Computed values

| Crystal | Symmetry | Case | Method | Result | experimental value |
|---|---|---|---|---|---|
| SiGe(110) covered by YGe | - | - | r2SCAN with HSE06 band edges | electron barrier 0.727 eV; hole barrier 0.308 eV | - |
| Rb3AmV2O8 | P-3m1, trigonal | - | r2SCAN | energy above hull 0.0 meV/atom; cohesive energy 5.28 eV/atom; density 4.78 g/cm³; formation energy with spin-orbit coupling -2.677 eV/atom | - |
| cubic NaCl(100)/fluorite ThO2(111), coincidence cell 2 | - | - | r2SCAN+rVV10 with HSE06 band edges | valence offset (film less substrate) -0.700 eV; conduction offset (film less substrate) -0.0459 eV | - |
| V4InAlN2 | P-6m2, hexagonal | - | r2SCAN | mean Bader basin volume (V) 10.7 Å³; mean Bader basin volume (In) 20.6 Å³; mean Bader basin volume (Al) 16.5 Å³; mean Bader basin volume (N) 10.0 Å³ | - |
| InGaP2 | P3m1 | -3% biaxial strain in the (0001) plane | PBEsol | electron effective mass 0.10 electron masses | InGaP2 (alloy, F-43m): electron mass 0.092 m_e (film, optically detected cyclotron resonance) |
| alpha-tetrathiafulvalene (C6H4S4) | P21/c | at 4 GPa | r2SCAN+D3(BJ) | longest distance from C to its first shell of neighbours 1.346 Å; change in volume -15.75 % | - |
| TlPbBiS3 | P21/m | - | r2SCAN+rVV10 | electron density of states mass 0.41 m_e; effective density of conduction states at 300 K 6.5e+18 per cm³; distance to the next conduction band 0.00 eV; hole mass 0.35 m_e; hole density of states mass 0.43 m_e; effective density of valence states at 300 K 7e+18 per cm³ | - |
| RbSn2Br5 | I4/mcm | Br vacancy, site 16l at 0.16 0.66 0.36 | r2SCAN+rVV10 with HSE06 band edges | unpaired electrons (charge +1) 0.00; unpaired electrons (charge 0) 1; unpaired electrons (charge -1) 0.00 | - |
| HgCd2Te3 | Cmc21, orthorhombic | interstitial H atom | DD-RSH-CAM | transition level above valence band (+1/-1) 1.29 eV; transition level below conduction band (+1/-1) 0.11 eV | - |
| V2AlB6 | P6/mmm, hexagonal | - | r2SCAN | ratio of the second-greatest to the greatest of the three principal plasma energies 1; share of sunlight that a flat surface absorbs 44 %; transmittance of daylight through a film 10 nm thick 22 %; plasmonic quality −ε1/ε2 at 633 nm 0.00; reflectance at 633 nm 57 %; contrast of the reflectance between polarisations at 633 nm 8 points | - |
| MgGeB2O6 | C2/c, monoclinic | - | r2SCAN | highest phonon frequency 1252 cm-1; highest longitudinal phonon frequency at gamma 1238 cm-1; mean phonon frequency 565 cm-1; Debye temperature of the mean phonon frequency 1083 K; widest phonon gap 0 cm-1; zero point energy 105.0 meV/atom | - |
| SrYMnSe4 | P21/m | - | r2SCAN+rVV10 | gap slope with pressure -20.9 meV/GPa; calculated gap slope with log volume 0.99 eV; calculated least direct gap slope with log volume 1.03 eV; log moment slope with log volume 0.15; hydrostatic bulk modulus 47.2 GPa | - |